Calculated properties

HSE predicts that trigonal Be$_4$CdS$_5$ [P3m1, trigonal] has an electron effective mass m* of 0.99 m_e.
When UPS (P4/nmm) is measured, the saturation moment per atom is 0.3467 μB (5 K, spontaneous moment from easy-axis magnetisation). r²SCAN predicts that UPS [P4/nmm] has a magnetisation μ$_{0M}$ of 0.50 T and a spin polarization at E$_F$ of 65 %.
r²SCAN predicts that rhombohedral Li$_4$SrBi$_2$ [R$\bar{3}$m, rhombohedral] (for T = 300 K) has a 3rd-order/2nd-order force ratio in percent for thermal displacements with classical statistics of 22, a percent of heat-carrying phonon scattering due to four-phonon processes of 10 and a percentage of lattice thermal conductivity from wave-like tunnelling of 4.
HSE gives monoclinic TmScGe$_2$O$_7$ [C2, monoclinic] (remark: 4f levels left out) a theoretical E$_g$ of 5.98 eV.
r²SCAN+rVV10 predicts that CuZn2AlTe4 [I-42m] has a compression modulus of 55 GPa.
r²SCAN with HSE06 band edges gives interstitial O in Sr7Zr(BO3)6 [R-3] (remark: further charges may be stable) an unpaired-electron count n$_{unp}$ at a net charge of 0 of 0.00, an unpaired-electron count n$_{unp}$ at a net charge of -1 of 1 and an unpaired-electron count n$_{unp}$ at a net charge of -2 of 0.00.
r²SCAN+rVV10 predicts that monoclinic P$_2$Se [P2$_1$/m, monoclinic] (for T = 600 K) has an a-axis κ$_{ph}$ within one 100 nm crystallite of 1.7 W m⁻¹ K⁻¹, a b-axis κ$_{ph}$ within one 100 nm crystallite of 7.8 W m⁻¹ K⁻¹ and a lattice contribution to the thermal conductivity along c within one grain of size 100 nm of 0.57 W m⁻¹ K⁻¹.
r²SCAN gives hexagonal YNiPt [P$\bar{6}$2m, hexagonal] a V$_{zz}$ at the Y nucleus of 5.18 ×10²¹ V/m² and an asymmetry parameter of the electric field gradient at Y of 0.71.